Simulation summary

C₆H₄CaN₂O₅ (P2₁/c) / r2SCAN+rVV10 / atomic volume: 10.6 Å3/atom; vs expt.: volume 11.04 Å³/atom (298 K, diffraction)
AgScTe₃ (P2₁/m) / r2SCAN+rVV10 / atomic volume: 29.0 Å3/atom
NiAs-type nickel(II) telluride / PBEsol / atomic volume: 17.7 Å3/atom; vs expt.: volume 18.15 Å³/atom (diffraction)
LuSb₂O₄Cl (P4/mmm) / SevenNet-l3i5 (machine-learned potential) / atomic volume: 15.6 Å3/atom
CuBiSe2 (R3m) / HSE06 / atomic volume: 28.7 Å3/atom
ScWV₄ (F4̄3m) / PET-OMAD-S (machine-learned potential) / atomic volume: 14.5 Å3/atom
SrAlPdGe2 (I-4m2) / PBEsol / atomic volume: 19.4 Å3/atom
barium ditelluride (BaTe₂) (I4/mcm) / r2SCAN+rVV10 / atomic volume: 38.8 Å3/atom
LaMgZn₂Ge₂ (P3̄m1) / r²SCAN / atomic volume: 19.9 Å3/atom
TiRuAl (P6̄2m) / r²SCAN / atomic volume: 15.0 Å3/atom
TlIF₄ (C2/c) / r²SCAN / atomic volume: 22.0 Å3/atom
LaGa (Pm-3m) / PET-MAD-S 1.6 (machine-learned potential) / atomic volume: 27.1 Å3/atom